Computed values

| Formula | Space group | System | Functional | Remark | Result | lab value |
|---|---|---|---|---|---|---|
| Ge₂HoNi₂ | I4/mmm | (1 0 1) slab, a half-occupied layer of Ho termination above Ni | r2SCAN | - | surface energy γ 1.60 J m-2 | - |
| N₂Se₂Sr₅ | C2/m | - | r2SCAN+rVV10 | - | mean force-constant self-term for Sr 90 N/m; mean force-constant self-term for N 85 N/m; mean force-constant self-term for Se 80 N/m | - |
| laurionite (ClHOPb) | - | - | r2SCAN | - | Pb-projected ⟨ω_ph⟩ 67 cm^-1; O-projected ⟨ω_ph⟩ 365 cm^-1; H-projected ⟨ω_ph⟩ 1586 cm^-1; Cl-projected ⟨ω_ph⟩ 113 cm^-1 | - |
| PdRh₂Sb | P4/mmm | - | r2SCAN | - | Drude plasma frequency 3.18 eV; rms electron group velocity at E_F 2.69 ×10⁵ m/s; ρ_0λ product 14.0 ×10⁻¹⁶ Ω m²; ħω_p,min 2.85 eV; largest intraband plasma frequency 3.33 eV; resistivity–mean free path product along the best axis 13.0 ×10⁻¹⁶ Ω m² | - |
| CdZn3Se4 | P-4m2 | +1.5% biaxial strain in the (110) plane, other dimensions held | DD-r2SCANH | - | calculated direct band gap 2.207 eV | CdZn3Se4 (alloy, F-43m): band gap = 2.46 eV (film, 15 K, photoluminescence) |
| Ca2ZnZrS5 | Cmc21 | - | r2SCAN | signs depend on the cell's orientation | piezo coefficient d15 4.1 pC/N; piezo coefficient d24 2.2 pC/N; piezo coefficient d31 0.4 pC/N; piezo coefficient d32 2.4 pC/N; piezo coefficient d33 8.4 pC/N | - |
| AuSrZn | Pnma | - | HSE06 | - | atomic volume 24.4 Å^3/atom | - |
| PdCu5Zn2 | Pbam | - | r2SCAN | - | atomic volume 12.4 Å^3/atom | - |
| La2H4Po | R-3m | - | r2SCAN | - | conduction-band density-of-states effective mass 4.4 mₑ; effective density of states in the conduction band at 300 K 2.3e+20 cm^-3; energy separation to the next conduction band 0.73 eV; effective hole mass 1.5 mₑ; effective hole mass for density of states calculations 3.4 mₑ; effective density of states in the valence band at 300 K 1.6e+20 cm^-3 | - |
| B2 ErMg (110) grown on monoclinic SrAl₄O₇ (001) | - | - | r2SCAN+rVV10 | this method failed a lab check: work of separation | ideal work of separation (W_sep) 1.73 J m-2 | - |
| Al₂Ba₂CaSb₄ | C2/m | - | r2SCAN+rVV10 | - | ⟨q_Bader⟩(Ba) 1.31 e; ⟨q_Bader⟩(Ca) 1.41 e; ⟨q_Bader⟩(Al) 1.62 e; ⟨q_Bader⟩(Sb) -1.82 e | - |
| Hf₃O₈Ti | C2/m | (001) biaxial strain, ε_∥ = -2.4%, ε_⊥ = 0 | HSE06+BSE | - | exciton binding energy (lowest direct state) 0.502 eV; n_BSE(589 nm) 2.297 | - |